Simulation summary

PET-OMat-S (machine-learned potential) gives Sn₂AuNi₂ (P3m1) (at a pressure of 3 GPa) a minimum optical phonon frequency ω_min at the Γ point (imaginary modes negative) of 66.98 cm^-1.
r2SCAN gives AgNaF₄ (I4/mcm) a dE_g/dP of -29.3 meV/GPa, a theoretical slope of E_g versus the natural logarithm of volume of 1.24 eV, a theoretical direct-gap volume deformation potential a_V of 1.20 eV and a bulk modulus under hydrostatic loading of 42.2 GPa.
PBEsol predicts that Ga₃AsSb₂ (P3̄m1) has a minimum optical phonon frequency ω_min at the Γ point (imaginary modes negative) of 56.20 cm^-1.
r2SCAN gives PtLaAs (P6₃/mmc) an atomic volume of 23 Å3/atom.
HSE06 gives AlIn₆Sb₇ (R3m) (uniaxially strained by +1.5% along [11̄00], zero transverse strain) a theoretical band gap E_g of 0.4 eV.
r2SCAN predicts that AlCr₄W (F4̄3m) has a shear modulus of elasticity of 113 GPa, a modulus of elasticity of 295 GPa, a Poisson ratio of 0.30, a crystal density of 9.16 g/cm3, a bulk modulus under hydrostatic loading of 251 GPa and an A_U of 0.04.
r2SCAN gives Cd₂MgS₂Se (Imm2) an E_f of -1.1 eV atom⁻¹.
r2SCAN predicts that Am₃Si₄ (Immm) has an atomic volume of 22 Å3/atom.
r²SCAN with spin–orbit coupling predicts that n-type carriers in zinc germanium nitride (P2₁/c) has a maximum power factor divided by relaxation time at 300 K of 1.8 ×10¹⁰ W/(m K² s), a maximum power factor divided by relaxation time at 600 K of 5.0 ×10¹⁰ W/(m K² s) and a maximum power factor divided by relaxation time at 900 K of 9.0 ×10¹⁰ W/(m K² s).
optB88-vdW gives C15 ScIr2 (Fd-3m) an E_f of -0.8 eV atom⁻¹. In the lab, it shows a formation enthalpy of -199 kJ/mol, or -0.687 eV per atom (by direct synthesis calorimetry).
AMSET without the carriers' screening of phonons (r²SCAN's bands fitted to HSE06's, with spin-orbit coupling) predicts that Ga₂Sr₃P₄ (C2/c) has an AMSET-calculated hole mobility μ_h at 600 K of 21 cm2/V·s, a maximum p-type power factor at 600 K from AMSET of 3.7 μW/(cm K²), a S (AMSET, p = 10¹⁹ cm⁻³, T = 600 K) of 288 μV K⁻¹, a peak p-type ZT at 600 K with an assumed lattice thermal conductivity of 0.19, an AMSET-calculated p-type mobility at 600 K along the axis with the second-highest mobility of 12 cm2/V·s and a polar optical phonon scattering rate of holes in the pure crystal at 600 K of 166.5 per ps.
r2SCAN gives Sr5Pt2Au (I4/mcm) a density of states at the Fermi level with spin-orbit coupling of 0.56 per eV per atom.
r2SCAN predicts that IrRh₅Cr₂ (Amm2) has a bulk modulus of 243 GPa.
LDA predicts that Zr₆Sc₂SO (Fm3̄m) has a theoretical band gap E_g of 0.0 eV.
LDA gives W₂ScSi₂ (P4/mbm) an E_f of -0.3 eV atom⁻¹.
r2SCAN gives SmTl (P4/mmm) a shear modulus of elasticity of 17.8 GPa, a modulus of elasticity of 48.5 GPa, a Poisson ratio of 0.36, a crystal density of 10.5 g/cm3, a bulk modulus under hydrostatic loading of 59.2 GPa and an A_U of 6.5.
PBEsol predicts that GaFe₅Si₂ (I4/mmm) has a minimum optical phonon frequency ω_min at the Γ point (imaginary modes negative) of 158.2 cm^-1.
r²SCAN with HSE06 band edges predicts that a S self-interstitial in Zn₂CdS₃ (Cc) (defect formation energy minimized over growth conditions) has a midgap formation energy of 2.01 eV.
r²SCAN+U predicts that Ga3MoO6 (P21/m) has an atomic volume of 11 Å3/atom.
r2SCAN gives AlLi₃SiO₅ (Pna2₁) an E_hull of 0.0 meV atom⁻¹, an energy of cohesion of 5.56 eV atom⁻¹ and a crystal density of 2.63 g/cm3.
r2SCAN predicts that Ag₄Pd₂Ca (I4/mmm) has a magnitude of e²qQ/h at the Pd site of 59.6 MHz, a highest Pd NQR frequency of 17.9 MHz, a principal EFG component V_zz at the Ag site of 9.82 ×10²¹ V/m² and an Ag quadrupolar asymmetry parameter η_Q of 0.89.
revPBE predicts that perite (BiPbO₂Cl) has an atomic volume of 22 Å3/atom. In the lab, it shows a volume of 19.49 Å³/atom (diffraction).
r2SCAN predicts that Zn₂CoLa₄ (P2₁/m) has a plasma frequency ω_p of 2.24 eV, a root-mean-square Fermi velocity of 2.55 ×10⁵ m/s, a λ × ρ_0 of 26.5 ×10⁻¹⁶ Ω m², a lowest plasma frequency ω_p of 1.91 eV, a largest intraband plasma frequency of 2.52 eV and a resistivity × MFP along the best axis of 21.2 ×10⁻¹⁶ Ω m².
PBEsol gives Pt₃Mg₂Si (R3̄m) (in the unit cell of Mg₂Ni₃Si) an average DOS within approximately ±0.2 eV of the Fermi level of 0.252 states/eV per atom.
r2SCAN predicts that Bi₂Pt₇PdAs₂ (I4/mmm) has a principal EFG component V_zz at the Bi site of -15.2 ×10²¹ V/m², a Bi quadrupolar asymmetry parameter η_Q of 0.00, a magnitude of e²qQ/h at the Bi site of 155 MHz, a highest Bi NQR frequency of 25.8 MHz, a principal EFG component V_zz at the As site of -9.10 ×10²¹ V/m² and an As quadrupolar asymmetry parameter η_Q of 0.00.
r2SCAN predicts that Li2RhPtCd2In2 (P-4m2) has an orbital-resolved DOS at E_F for Rh 4d (eV⁻¹ per Rh atom) of 0.60, an orbital-resolved DOS at E_F for Pt 5d (eV⁻¹ per Pt atom) of 0.23, an orbital-resolved DOS at E_F for Cd 4d (eV⁻¹ per Cd atom) of 0.012, an orbital-resolved DOS at E_F for In 5s (eV⁻¹ per In atom) of 0.065 and an orbital-resolved DOS at E_F for In 5p (eV⁻¹ per In atom) of 0.54.
HSE06 predicts that Mg on the Tb site in TbLiSe₂ (R3̄m) (remark: further charges may be stable; 4f levels left out) has a (+/−) transition level above the valence band of 0.23 eV and a (+/−) transition level below the conduction band of 2.08 eV.
r2SCAN gives Al₆MnLa (P4/mmm) (non-spin-polarized) an a-axis lattice constant of 4.244 angstrom, a c lattice constant of 8.425 angstrom, a crystal density of 3.894 g/cm3 and a mean nearest-neighbour distance of 2.590 angstrom.
r²SCAN+rVV10 predicts that a neutral Ni-on-Mg antisite (site 1 of 3) in Mg5Pt6Ni (Immm) (36-atom cell) (remark: doubtful: the cells may be in different spin or electronic states, so their differences needn't come from the stated change) has an average DOS within approximately ±0.4 eV of the Fermi level of 0.438 states/eV per atom.
r2SCAN predicts that Zn₃AgBa (Fmm2) has an average QTAIM charge of Ba of 1.24 e, an average QTAIM charge of Ag of -0.65 e and an average QTAIM charge of Zn of -0.20 e.
r²SCAN with HSE06's shift predicts that melt-quenched amorphous Ti–Si–Te–O (6 at.% Ti, 3 at.% Si, 24.3 at.% Te and 66.7 at.% O) (remark: a learned potential made the glass) has a theoretical optical gap E_opt from Tauc extrapolation of 3.501 eV and an index of refraction at 633 nm of 2.166.
r2SCAN predicts that ZrSc₂O (Cmmm) has an E_f of -1.6 eV atom⁻¹.